| crystal | space group | system | theory | remark | result | experimental value |
|---|---|---|---|---|---|---|
| B1 Ga1 Ge2 O12 Si2 Tl2 | C2/c, #15 | (001) surface | r²SCAN | - | surface ionization potential (IP) 6.24 eV | - |
| NaGe10MoTe8Se4 | P3m1 | - | r2SCAN+rVV10 | - | modulus of elasticity in shear 26 GPa; Young modulus 63 GPa | - |
| Ge1 Pb1 Pt4 Y2 | P-3m1, #164 | 1:1 superlattice | PBEsol | - | average volume per atom 19.4 Å³ per atom | - |
| anti-CdI2-type Ti2O | - | (0001) surface, slab: large | r²SCAN | - | ΔE_ads(CO) at the r²SCAN level -1.868 eV | - |
| C3 Er2 Mo2 | C2/m, #12 | electron carriers | r2SCAN with spin–orbit coupling | The undoped crystal's own electrons and holes change the coefficient by 10 μV/K or more up to 10²⁰ per cm³ at 300 K, up to 10²¹ at 600 K and up to 10²¹ at 900 K, and the second set's often at heavier doping and lower temperature too. Those values hang on the overlap, and on giving electrons and holes the same relaxation time. r2SCAN can close a real gap | S (300 K, doping 1e+18 cm⁻³) -10 uV/K; S (300 K, doping 1e+19 cm⁻³) -10 uV/K; S (300 K, doping 1e+20 cm⁻³) -11 uV/K; S (300 K, doping 1e+21 cm⁻³) -12 uV/K | - |
| Ca2 Mn2 O5 | Pbam, #55 | - | r2SCAN+U | - | average volume per atom 11.4 Å³ per atom | - |
| Ga1 Ru1 Zn2 | P2_1/m, #11 | - | r²SCAN | - | C11 213 GPa; C12 125 GPa; C13 73.1 GPa; C22 257 GPa; C23 101 GPa; C33 286 GPa | - |
| Cr5Rh6Pd | Immm | - | r²SCAN | - | magnetic moment per atom 0.00 μB/atom | - |
| Cu1 O7 Pt2 Ti1 | P-1, #2 | - | r2SCAN+U, from the elastic constants | - | v_L (polycrystal) 5.68 km/s; shear-wave speed in the polycrystal 2.86 km/s; elastic Debye temperature 424 K | - |
| P3 Sc4 Te1 | P6_3/mmc, #194 | - | r²SCAN | - | Sc 3d projected DOS at the Fermi level (states/eV per Sc atom) 0.34; P 3p projected DOS at the Fermi level (states/eV per P atom) 0.025; Te 5s projected DOS at the Fermi level (states/eV per Te atom) 0.002; Te 5p projected DOS at the Fermi level (states/eV per Te atom) 0.024 | - |
| B2 Mo1 O9 Pr2 | P-1, #2 | Mo interstitial (Mo(i)) | r2SCAN with HSE06 band edges | further charges may be stable | zero-phonon line energy E_ZPL for capture of an electron by the defect with charge +3 2.56 eV; reorganization energy for electron capture by the q = +3 defect 0.57 eV; average vibrational quantum for electron capture by a centre of charge +3 84 meV; classical activation energy for non-radiative electron capture by a centre of charge +3 1.71 eV; PL peak position for radiative electron capture by the +3 charge state 1.98 eV; FWHM at room temperature of the luminescence from electron capture by a centre of charge +3 0.54 eV | - |
| Ag1 F2 | R-3m, #166 | - | r²SCAN | - | formation energy from the elements -1.23 eV per atom | Ag1 F2 (Pbca): formation enthalpy -1.244 eV per atom (at 298 K, from a thermochemical table) |
| RbSnIO6 | P6322 | - | r²SCAN | - | relative change in cell parameter a (%) for a relative volume change of 1% 0.11; Δc/c (%) per 1% ΔV/V 0.78 | - |
| Cl5 Np1 Sn1 | P2_1/m, #11 | - | r2SCAN+rVV10 shifted to the HSE06 gap | - | 589 nm refractive index along an indicatrix axis inclined at 41° to a 2.00; refractive index n for 589 nm light polarised at 40° to the c axis 2.08; refractive index for 589 nm light polarised parallel to the b-axis 2.11 | - |
| Hf3Te2(001)/Ag2BaS2(0001) | - | - | r2SCAN+rVV10 with HSE06 band edges | this method failed a lab check: a barrier's change between two metals on one substrate | electron barrier height 1.01 eV; hole barrier height 0.98 eV | - |
| Na3 Np1 Pa2 Te6 | C2/m, #12 | - | r2SCAN+rVV10 | - | magnetic moment per atom 0.00 μB/atom | - |
| ordered BeHg0.5Zn0.5S2 | Cm, #8 | - | DD-RSH-CAM | - | calculated E_g^dir 3.311 eV | - |
| Cl8 Ga2 Mg1 | C2/c, #15 | - | r2SCAN+rVV10 shifted to the HSE06 gap | - | long-wavelength index of refraction 1.72; ion-clamped dielectric constant 2.97; refractive index at 589 nm 1.75; birefringence Δn at long wavelengths 0.026; refractive-index anisotropy at 589 nm 0.028; Abbe number (ν_d) 44 | - |
| As1 Ba1 Ga1 O1 | P6_3mc, #186 | electron carriers | r2SCAN with spin–orbit coupling | - | S (600 K, doping 1e+18 cm⁻³) -451 uV/K; S (600 K, doping 1e+19 cm⁻³) -255 uV/K; S (600 K, doping 1e+20 cm⁻³) -77 uV/K | - |
| Au8 Mg1 Pd6 | R-3, #148 | - | r²SCAN | - | unscreened free-carrier plasma energy ħω_p 4.37 eV; lowest bare plasma energy over all polarisations 4.08 eV; −ε_1/ε_2 at 633 nm 0.20; absorptance averaged over the solar spectrum in the opaque limit 38 %; light transmittance τ_v of a 10 nm layer 24 %; bandwidth of hyperbolic dispersion 0.00 eV | - |
| Al7 Ta6 | R-3m, #166 | ε_[11-20] = -1%, uniaxial | EAM (force field) | - | E_strain 0.534 meV/atom; σ_uniaxial (tensile > 0) -0.967 GPa | - |
| In5 Li1 Se8 | R-3m, #166 | - | r²SCAN | - | bulk modulus B_0 56 GPa | - |
| Ge1 S4 Sn2 | Cm, #8 | - | r2SCAN+rVV10 | - | V_zz at the Sn nucleus 12.5 ×10²¹ V/m²; asymmetry parameter η of the Sn EFG tensor 0.57; V_zz at the Ge nucleus -7.29 ×10²¹ V/m²; asymmetry parameter η of the Ge EFG tensor 0.32; Ge quadrupolar coupling magnitude 34.6 MHz; highest NQR transition frequency for Ge 5.71 MHz | - |
| Ag1 Ba1 La1 O3 | P2_1/m, #11 | evaluated at temperature T = 300 K | r²SCAN | - | a-axis lattice thermal conductivity of a single 100 nm grain 1.5 W m⁻¹ K⁻¹; single-grain lattice thermal conductivity κ_l (b axis, 100 nm grain) 2.0 W m⁻¹ K⁻¹; c-axis κ_ph within one 100 nm crystallite 1.8 W m⁻¹ K⁻¹ | - |
| Ba2Sr2PdAu2 | C2/m | - | r²SCAN | - | C44 13.4 GPa; C55 7.2 GPa; C66 9.2 GPa; C15 -4.0 GPa; C25 1.9 GPa; C35 3.8 GPa | - |
| CdBeSe2 | Pna21 | Ni on Cd's site, in the growth that favours it most | r2SCAN with HSE06 band edges | further charges may be stable | formation energy for E_F in the middle of the band gap 0.61 eV | - |
| Ga2 La2 Rh1 | C2/m, #12 | - | r²SCAN | - | optical reflectivity R at 450 nm 53 %; optical reflectivity R at 550 nm 55 %; optical reflectivity R at 633 nm 55 %; optical reflectivity R at 650 nm 55 % | - |
| Al1 Ge1 La1 | I4_1md, #109 | - | PET-OMat-S (machine-learned potential) | - | lowest Γ-point phonon frequency excluding acoustic modes (imaginary reported as negative) 80.25 cm⁻¹ | - |
| N5 Ta4 | I4/m, #87 | - | r²SCAN | - | D(E) averaged from about 0.2 eV below to about 0.2 eV above E_F 0.163 states/eV per atom | - |
| Li2GeO3 | Cmc21 | - | RPBE | - | C33 118 GPa; C44 49.2 GPa; C66 34.7 GPa | - |
| C1 Hf1 N3 Ti3 | Pm-3m, #221 | - | r²SCAN | - | D(E_F) with spin-orbit interaction 0.36 per eV per atom; cohesive energy including spin-orbit coupling 6.95 eV per atom | - |
| Ba3 Mg3 Zn2 | Cmcm, #63 | - | r²SCAN | - | Zn–Zn nearest-neighbor distance 2.46 angstrom; closest Mg–Zn contact distance 2.82 angstrom; closest Ba–Zn contact distance 3.51 angstrom; closest Ba–Mg contact distance 3.57 angstrom | - |